Q: What does r²SCAN+rVV10 give for the Si₃Ge(112) [diamond structure (110)]/MgGeP₂(110) heterointerface (remark: not checked against measurements)?
A: The valence offset (film less substrate) is 0.96 eV and the conduction offset (film less substrate) is -0.27 eV.

Task: estimate the DFT-r2SCAN result for Cu₂FeZn₈ [C2/m, No. 12].
Answer: volume 13.1 Å³ per atom

Task: estimate the DFT-HSE06 result for CaMgO₂ (calcium magnesium oxide) [P4/nmm, No. 129].
Answer: formation energy -2.70 eV per atom

Task: estimate the r²SCAN+rVV10 result for Sc2O2IBr [C2/m].
Answer: energy above hull 0.0 meV/atom, cohesive energy 5.80 eV/atom, density 4.36 g/cm³ and formation energy with spin-orbit coupling -2.956 eV/atom

Q: What does DFT-HSE06 give for BaCuPuTe₃ [Cmcm, No. 63]?
A: The computed band gap is 0.98 eV.

Task: estimate the r²SCAN+rVV10 result for Ca4AsNTe [Cmcm].
Answer: mean Bader basin volume (Ca) 14.2 Å³, mean Bader basin volume (As) 47.0 Å³, mean Bader basin volume (N) 18.4 Å³ and mean Bader basin volume (Te) 48.2 Å³

Q: What does r²SCAN+rVV10 give for HgI₄U [C2/c, No. 15]?
A: The band centre from the valence band top (filled shells, I 5p) is -2.78 eV.

Q: What does r²SCAN+U give for MnMoO₆Sn [P4₂nm, No. 102] (remark: has imaginary modes; without LO-TO splitting)?
A: The highest zone-center phonon frequency is 800 cm⁻¹.

Q: What does r²SCAN+rVV10 give for the CaIn₂P₂(0001)/CaS(100) interface?
A: The work of separation is 0.661 J/m², the shortest distance across is 2.64 Å and the interface dipole is 1.50 eV.

Q: What does r²SCAN shifted to the HSE06 gap give for N₃Na₃W [Cc, No. 9]?
A: The onset of direct absorption at 1 per μm is 3.18 eV, the computed onset above band gap is 0.33 eV, the onset of direct absorption at 10 per μm is 3.73 eV, the direct absorption at 589 nm is 0.00 per μm and the efficiency of an ideal solar cell 0.5 μm thick by direct absorption is 3.4 %.

Task: estimate the r²SCAN+U result for pyrochlore In₂Mn₂O₇.
Answer: shear modulus 110 GPa, Young's modulus 282 GPa, Poisson ratio 0.29, density 6.50 g/cm³, hydrostatic bulk modulus 219 GPa and universal anisotropy index 0.08
Experimentally, it has a bulk modulus of 240 GPa (powder, high-pressure X-ray diffraction).

Task: estimate the r²SCAN+rVV10 result for glassy B₀.₃C₀.₄₂N₀.₂₂H₀.₀₆ (density 3.094 g/cm³) (remark: a learned potential made the glass).
Answer: Young's modulus 579.435 GPa, mean coordination 3.815, mean bond length 1.539 Å, formation energy 0.026 eV/atom and pressure 23.789 GPa